Computed values

Formula & Space group & Case & Theory & Result & lab value \\
\hline
Cu2MgAsSe4 & I-42m & - & r2SCAN & interband contribution to ε$_{2}$ at 0.5 eV 3.3; interband contribution to ε$_{2}$ at 0.75 eV 6.2; interband contribution to ε$_{2}$ at 1 eV 6.9; interband contribution to ε$_{2}$ at 1.25 eV 4.4; interband contribution to ε$_{2}$ at 1.5 eV 4.7; interband contribution to ε$_{2}$ at 2 eV 5.8 & - \\
monoclinic CoAgCu$_{6}$ & No. 10 & - & SevenNet-l3i5 (machine-learned potential) & atomic volume 12.6 Å³ per atom & - \\
tetragonal MgTi$_{2}$Ir$_{2}$CuAl$_{2}$ & No. 115 & - & r2SCAN & shortest Cu–Al distance 2.62 Å; shortest Ir–Al distance 2.62 Å; shortest Ti–Ir distance 2.63 Å; shortest Mg–Ti distance 2.68 Å & - \\
trigonal MoSnPt$_{3}$Se$_{10}$ & No. 156 & - & rVV10 & enthalpy of formation -0.30 eV per atom & - \\
trigonal TaSeS & No. 164 & - & r2SCAN+D3(BJ) & atomic volume 20.8 Å³ per atom & - \\
orthorhombic TiB & No. 62 & - & PBEsol & atomic volume 10.4 Å³ per atom & volume 10.67 Å³/atom (diffraction) \\
hexagonal Re$_{6}$RhPt & No. 187 & - & r2SCAN & volume-normalised absorption cross-section of a small spherical particle in water over 400–700 nm 6.4 μm²/μm³; volume-normalised absorption cross-section of a small spherical particle in water over 700–1350 nm 3.9 μm²/μm³ & - \\
Mg2CdO3 & P-3m1 & +1.6% biaxial strain in the (10-10) plane, other dimensions held & r2SCAN & mean nearest-neighbour distance 2.167 Å; d$_{min}$(Cd–first shell) 2.352 Å; maximum first-shell Cd–neighbour separation r$_{max}$ 2.358 Å & - \\
tetragonal Cs$_{2}$PbCl$_{2}$Br$_{2}$ & No. 139 & - & mBEEF & enthalpy of formation -1.82 eV per atom & - \\
Y5Ir4Ag & P4/mmm & - & r2SCAN & average net Bader charge per Y atom 1.68 e; average net Bader charge per Ir atom -1.80 e; average net Bader charge per Ag atom -1.17 e & - \\
monoclinic Na$_{3}$MnF$_{7}$ & No. 8 & - & r2SCAN+U shifted to the HSE06 gap & direct optical absorption onset E$_{onset}$ at 1 μm⁻¹ 3.50 eV; theoretical absorption onset energy minus bandgap 0.08 eV; direct optical absorption onset E$_{onset}$ at 10 μm⁻¹ 6.20 eV; α at 589 nm (direct transitions only) 0.00 per μm; photovoltaic efficiency limit of a 0.5 μm film from direct optical transitions 0.9 % & - \\
Ir3ErB2 & P6/mmm & - & r2SCAN & bulk modulus B$_{0}$ 269 GPa & - \\